First-principles data

| formula | space group | case | theory | remark | result | experiment |
|---|---|---|---|---|---|---|
| Rb2NaGdH6 | #225 | - | r2SCAN | - | shear modulus G 14 GPa; elastic modulus 34 GPa | - |
| Rh3GaC | Pm-3m | - | MACE-MPA-0 (machine-learned potential) | - | volume 13.0 A^3/atom | - |
| TaCoRuIn | #216 | - | r2SCAN | - | 5d-projected electron count per Ta site in the occupied bands 3.9; barycentre of the filled part of the Ta 5d band referenced to the Fermi energy -2.99 eV; 3d-projected electron count per Co site in the occupied bands 7.8; barycentre of the filled part of the Co 3d band referenced to the Fermi energy -2.42 eV; 4d-projected electron count per Ru site in the occupied bands 7.4; barycentre of the filled part of the Ru 4d band referenced to the Fermi energy -2.67 eV | - |
| HoGaO3 | Pnma | at 300 K | r2SCAN | - | third- to second-order force ratio F_3/F_2 in percent at classical thermal displacements 14; four-phonon percentage of the total scattering rate of heat-carrying phonons 7; coherences' conductivity κ_C as a percentage of total lattice thermal conductivity 7 | - |
| Zr7O11N2 | #1 | - | r2SCAN | signs depend on the cell's orientation | piezo coefficient d21 -1.7 pC/N; piezo coefficient d22 0.6 pC/N; piezo coefficient d23 -0.2 pC/N; piezo coefficient d24 1.9 pC/N; piezo coefficient d25 -3.4 pC/N; piezo coefficient d26 -5.9 pC/N | - |
| BaBiPtO6 | #149 | - | r2SCAN | - | magnetization 0.079 T; spin polarization P at the Fermi energy -100 % | - |
| B5AlN4As2 | #156 | - | WC | doubtful: it includes the strain energy of another functional's geometry | formation energy from the elements -0.44 eV per atom | - |
| LaY2Bi3 | #164 | - | r²SCAN+rVV10 | metallic, and in good metals electrons carry most of the heat | Pugh's ductility index (B/G) 1.69; longitudinal acoustic velocity 3.60 km/s; transverse wave speed c_T 2.07 km/s; v_m 2.30 km/s; Debye temperature θ_D 214 K; κ_ph,min 0.42 W/m-K | - |
| CaY2S4 | Fd-3m | - | HSE06 | - | calculated minimum direct energy gap 3.53 eV | - |
| K3PdH5 | #127 | - | r2SCAN | - | ⟨V_Bader⟩(K) 22.1 Å^3; ⟨V_Bader⟩(Pd) 27.4 Å^3; ⟨V_Bader⟩(H) 12.5 Å^3 | - |
| BaCa(CO3)2 | #150 | CB electrons | r²SCAN + spin-orbit coupling | - | S at carrier concentration 1e+18 cm⁻³ and T = 900 K -641 μV/K; S at carrier concentration 1e+19 cm⁻³ and T = 900 K -443 μV/K; S at carrier concentration 1e+20 cm⁻³ and T = 900 K -248 μV/K; S at carrier concentration 1e+21 cm⁻³ and T = 900 K -76 μV/K | - |
| SrIrZn2(10-10) slab | #194 | d_slab = 11.2 Å | SevenNet-l3i5 (machine-learned potential) | - | surface formation energy 0.75 J/m² | - |
| C5H9N3S | P-1 | - | r²SCAN+rVV10 | - | C44 7.9 GPa; C55 5.7 GPa; C66 8.8 GPa; C14 -4.7 GPa; C15 4.3 GPa; C16 -3.4 GPa | - |
| Zr4N4At3Br | #42 | - | rVV10 | - | formation energy from the elements -1.53 eV per atom | - |
| Ba4Bi2O | #107 | - | r²SCAN+rVV10 | - | density 6.29 g/cc; energy above the convex hull of competing phases -60 meV per atom; atomization energy per atom 4.14 eV per atom | - |
| Mn5ON4 | Immm | - | r2SCAN | - | ρλ figure of merit along the worst transport axis 19.9 ×10⁻¹⁶ Ω m² | - |
| Sr6N3H2Br | #164 | - | r2SCAN | - | E above hull 4 meV per atom; atomization energy per atom 3.61 eV per atom; density 4.21 g/cc | - |
| HfMoSi | #189 | - | r2SCAN | - | largest site-resolved magnetic moment 0.39 μB; magnetization 0.14 T; magnitude of the spin polarization at the Fermi level 29 %; energy advantage of parallel spin alignment over the best alternative arrangement 7 meV per magnetic atom | - |
| RbNaMgO2 | #15 | biaxial ε_∥ = +3%, (001) plane | B3LYP | - | calculated E_g^dir 4.289 eV; E(ε) − E(0) 7.610 meV per atom; avg. in-plane stress (+ = tension) 2.523 GPa | - |
| CuBS2 | #122 | Cl substitutional on S (Cl_S) | HSE06 | - | (+1/0) defect level above the top of the valence band 1.82 eV; (+1/0) defect level below the bottom of the conduction band 0.95 eV; (0/−1) defect level above the top of the valence band 2.54 eV; (0/−1) defect level below the bottom of the conduction band 0.22 eV | - |
| a-Y2O3–HfO2–ZrO2 (22.7 mol% Y2O3, 40.5 mol% HfO2, 36.8 mol% ZrO2) | - | - | r²SCAN+rVV10 | a learned potential made the glass; this method failed its lab check; its conductivities tend to be low | Allen-Feldman thermal conductivity at 300 K 0.896 W/m-K; thermal diffusivity D at T = 300 K 0.366 mm²/s | - |
| HfCu2Si2 | I4/mmm | (100) surface, 3.7 Å film | r2SCAN | - | E_vac − E_F 4.41 eV | - |
| Ba3P3O10Cl | #29 | - | HSE06+D3 | - | volume 16.2 A^3/atom | volume = 16.64 Å³/atom (293 K, diffraction) |
| NaAgSe | #194 | - | PBEsol | - | shear modulus (VRH average) 13.74 GPa; VRH-averaged elastic modulus E 36.60 GPa; elastic stiffness c11 97.52 GPa; elastic stiffness c12 68.35 GPa; elastic stiffness c13 20.28 GPa; elastic stiffness c33 24.22 GPa | - |
| LaAgSn | P63/mmc | - | r2SCAN | - | 5s-projected electron count per Sn site in the occupied bands 1.4; barycentre of the filled part of the Sn 5s band referenced to the Fermi energy -7.50 eV; 5p-projected electron count per Sn site in the occupied bands 3.3; barycentre of the filled part of the Sn 5p band referenced to the Fermi energy -1.90 eV | - |
| CaRu2O6 | #62 | - | r2SCAN | - | incompressibility 151 GPa | - |
| Ca3GaAs3 | #62 | - | r2SCAN | - | shear modulus G 32 GPa; elastic modulus 80 GPa | - |
| LaPt2Ge2 | #139 | - | r²SCAN-L | doubtful: it includes the strain energy of another functional's geometry | formation energy from the elements -0.85 eV per atom | - |
| AlAs0.875Sb0.125/Al0.3125Ga0.6875As on GaAs(001) | - | - | HSE06 + spin-orbit coupling | - | conduction-band edge of Al0.3125Ga0.6875As above that of AlAs0.875Sb0.125 0.201 eV; valence-band edge of AlAs0.875Sb0.125 above that of Al0.3125Ga0.6875As -0.107 eV; calculated E_g(AlAs0.875Sb0.125) 1.624 eV; calculated E_g(Al0.3125Ga0.6875As) 1.718 eV | - |
| cadmoselite (CdSe) | - | Se self-interstitial (Se_i) | r²SCAN+rVV10 with HSE06 band edges | - | unpaired electron count at charge +1 1; unpaired electron count at charge 0 0.00 | - |
| Cd(H2PO3)2·H2O | P-1 | - | r²SCAN+rVV10 | - | calculated band gap 5.77 eV | - |
| Cd3Pt4Li | #139 | lattice parameters set to Cd3Pt4In values | BEEF-vdW | - | DOS near E_F (about ±0.2 eV) 0.343 states/eV per atom | - |